RbDyZnTe3 [Cmcm], at 300 K | r2SCAN+rVV10 | median heat-carrier speed in the least thermally conductive direction: 0.83 km s⁻¹ | τ_median of heat carriers along the axis of smallest κ: 16 ps
tetragonal Na2K2PoTe [P4/nmm, no. 129], 2/2 SL | PBEsol | incompressibility: 17 GPa
tetragonal Bi3Ba7N2 [I4/mmm, no. 139] | PBEsol | E_form: -0.86 eV atom⁻¹
SrCa2P2 [P-3m1], Mn on Ca's site, in the growth that favours it most | r2SCAN+rVV10 with HSE06 band edges | E_f(q = -1, EF = E_VBM): 2.99 eV
CsAlBP2O8(OH) [P21/c] | r2SCAN shifted to the HSE06 gap | RI at 589 nm (along b): 1.58 | index of refraction at 51° to the a-axis for a wavelength of 589 nm: 1.58 | n(589 nm) at 36° from c: 1.59
tetragonal NpLi3O4 [I4/mmm, no. 139] | r2SCAN | E_form: -2.71 eV atom⁻¹
cubic Hg4Ni [Im-3m, no. 229] | r2SCAN | shear modulus G: 33.9 GPa | E: 87.3 GPa | Poisson's ratio: 0.29 | theoretical density: 12.8 g cm⁻³ | bulk modulus of elasticity: 68.2 GPa | universal anisotropy index A^U: 0.02
diopside (MgCaSi2O6) [C2/c, no. 15], (110)-oriented surface, top layer O, then Mg, from the bulk band edges | r2SCAN | surface ionisation energy: 7.74 eV
Pb2SbI [R-3m] | r2SCAN+rVV10 | DOS(EF) (with SOC): 0.04 per eV per atom
tetragonal Ga2MoVZr2 [P-4m2, no. 115] | PBEsol | lowest optical-branch frequency at the BZ center (negative for an imaginary mode): 113.1 cm^-1
cubic SnMnSr2O6 [Fm-3m, no. 225] | r2SCAN+U | maximum local spin magnetic moment μ_spin within a sphere: 2.58 μB
Bi2Zr2O7 [Fd-3m] | HSE06 | computed direct band gap: 4.03 eV | computed fundamental gap including spin–orbit effects: 3.45 eV | computed SOC-corrected minimum direct gap: 3.48 eV; vs lab value: Bi2Zr2O7 (defect fluorite, Fm-3m): band gap 2.27 eV (powder, UV-Vis-NIR diffuse reflectance)
I41/amd Mg2NF(100) on C2/m MnPS3(001) | r2SCAN+rVV10 | work of separation W_sep: 0.29 J/m^2 | d_min (film–substrate): 3.06 angstrom | interface dipole: -0.08 eV
orthorhombic Al5Ta3 [Cmmm, no. 65] | r2SCAN | ρλ product along the least favorable axis: 17.4 ×10⁻¹⁶ Ω m²
PdTe2 [P-3m1], dilute Au solute | r2SCAN+rVV10 (remark: it replaces Pd; with a chemical potential of -1.05 eV for the replaced atom) | dissolution energy from the elemental solute: -0.08 eV
monoclinic Sn2LiIBr4 [C2/m, no. 12] | r2SCAN+rVV10 | electron effective mass me* at 20° to [101]: 0.38 m_e | effective electron mass in the b direction: 0.63 m_e | electron effective mass me* at 2° to [10−1]: 0.96 m_e